Computed values

r²SCAN run on Ge(TeO3)2 (P21/c), at a temperature of 300 K finished: cubic forces at classical thermal displacements percent of harmonic = 14, four phonon percent of heat carrying phonons scattering = 6, tunnelling percent of conductivity = 3
r²SCAN run on PtIn4Ga (I41/amd) finished: volume = 23.0 Å³ per atom
HSE run on CuHg2GaS4 (I-4) finished: computed least direct gap = 0.98 eV
r²SCAN+rVV10 run on C3H16N6O2S3 (C2/c) finished: energy above hull = 30 meV/atom, cohesive energy = 3.89 eV/atom, density = 1.55 g/cm³
WC run on BaMn2As2O (P4/mmm) finished: computed band gap = 0.00 eV
r²SCAN+rVV10 run on amorphous Sn66Hf18In16 oxide (remark: a learned potential made the glass) finished: mean Born charge (Hf) = 4.85 e, mean Born charge (In) = 3.38 e, mean Born charge (O) = -2.17 e, mean Born charge (Sn) = 4.16 e
r²SCAN run on VMn3Ru4 (Pmmm) finished: log moment slope with log volume = 0.89, hydrostatic bulk modulus = 216 GPa
GGA-PBEsol run on stannite CZGeSe finished: lowest optical phonon at the zone centre (negative if imaginary) = 59.31 cm⁻¹
r²SCAN, against HSE06's band edges run on InAl3N4 (Pmn21), F on N's site finished: defect's donor level, below the conduction-band bottom = 1.20 eV, depth of F's deepest level = 1.21 eV
rev-vdW-DF2 run on Zr4AlSiN2 (P-6m2) finished: density of states within about 0.2 eV of the Fermi level = 0.405 states/eV per atom
r²SCAN+rVV10 run on Rb3KS2 (P-4m2), at a temperature of 300 K finished: lattice thermal conductivity (a) = 2.1 W/(m K), lattice thermal conductivity (b) = 2.1 W/(m K), lattice thermal conductivity (c) = 1.9 W/(m K)
r²SCAN+rVV10 run on C3H3O3N2Br (P21/m) finished: electrons per atom (filled shells, N 2p) = 2.8, band centre from the valence band top (filled shells, N 2p) = -5.61 eV, electrons per atom (filled shells, Br 4p) = 4.9, band centre from the valence band top (filled shells, Br 4p) = -2.93 eV
HSE run on wurtzite aluminium nitride (P63mc), Zr_Al-Mg_Al associate (remark: shallow levels aren't counted) finished: highest stable charge = 1 e, lowest stable charge = -1 e
r²SCAN+rVV10 run on Cu3NbS4(110)/CaF2(110) finished: shortest distance across = 1.92 Å
r²SCAN run on CaPd4Si4 (P42/nmc) finished: states at the Fermi level = 0.30 per eV per atom
r²SCAN run on VN (P-43m), no spin finished: volume = 8.6 Å³ per atom [observed: VN (Fm-3m): volume = 8.82 Å³/atom (293 K, diffraction)]
r²SCAN run on CaAuP (I-4m2) (remark: without LO-TO splitting) finished: top optical phonon = 354 cm⁻¹
r²SCAN run on Sr5Ca2 (C2/c) finished: elastic constant (C11) = 24.2 GPa, elastic constant (C12) = 8.3 GPa, elastic constant (C13) = 7.4 GPa, elastic constant (C22) = 23.2 GPa, elastic constant (C23) = 9.4 GPa
optB88-vdW run on cuprous aluminum tetrabromide (CuAlBr4) (I-4) (remark: doubtful: it relaxed to a cell whose proportions differ from the given one's by over 8%) finished: volume = 28.4 Å³ per atom [observed: CuAlBr4 (P-42c): volume = 29.04 Å³/atom (293 K, diffraction)]
r²SCAN+U run on Co2Pt2O7 (Fd-3m) finished: net moment = 0.36 μB per atom
r²SCAN run on CsCr5S8 (C2/m) finished: elastic constant (C11) = 118 GPa, elastic constant (C12) = 34.7 GPa, elastic constant (C13) = 35.7 GPa, elastic constant (C22) = 155 GPa, elastic constant (C23) = 35.4 GPa, elastic constant (C33) = 109 GPa
r²SCAN + spin-orbit coupling run on Cr4Mn5Al (P4/mmm) finished: spin magnetisation = 0.53 T
r²SCAN run on Dy2OsB6 (Pbam) finished: volume = 10.7 Å³ per atom
r²SCAN run on NiLi7 (Fm-3m), in the NiAg7 lattice finished: net moment = 0.00 μB per atom
r²SCAN run on La2Au6Al3 (R-3c) finished: states at the Fermi level per eV per atom of its element (La 5d) = 1.17, states at the Fermi level per eV per atom of its element (La 4f) = 0.11, states at the Fermi level per eV per atom of its element (Au 5d) = 0.072, states at the Fermi level per eV per atom of its element (Al 3p) = 0.37
HSE run on VMo (Fd-3m), neutral V vacancy, 32-atom cell, V-rich (remark: doubtful: it includes the strain energy of another functional's geometry) finished: defect formation energy = 3.71 eV
r²SCAN with HSE06 band edges run on MgSeO3 (Pnma), Li on Mg's site, in the growth that favours it most (remark: further charges may be stable) finished: formation energy with Fermi level at valence band top (charge 0) = 1.58 eV, formation energy with Fermi level at valence band top (charge -1) = 2.60 eV
r²SCAN run on CaSn2O4 (Imma), (011) surface finished: surface energy = 0.55 J/m²
r²SCAN run on ScCoP (Pnma) finished: Curie temperature = 371 K, mean field temperature = 538 K, Curie Weiss temperature = 538 K, magnon bandwidth = 532 meV
PBEsol+DMFT run on TiPt2Se3Te3 (P3m1), Cl_Te (site 3 of 3), substitution level 1/12 finished: largest lasting moment of a d shell in the paramagnet = 0.455 μB, largest instantaneous moment of a d shell = 1.513 μB
r²SCAN run on BaSrPuO6 (P312) finished: mean Bader charge (Ba) = 1.69 e, mean Bader charge (Sr) = 1.62 e, mean Bader charge (Pu) = 2.81 e, mean Bader charge (O) = -1.02 e
r²SCAN+rVV10 run on C3H5CdNO2S (P212121) finished: electron mass (along a) = 0.57 m_e, electron mass (along b) = 1.9 m_e, electron mass (along c) = 2.6 m_e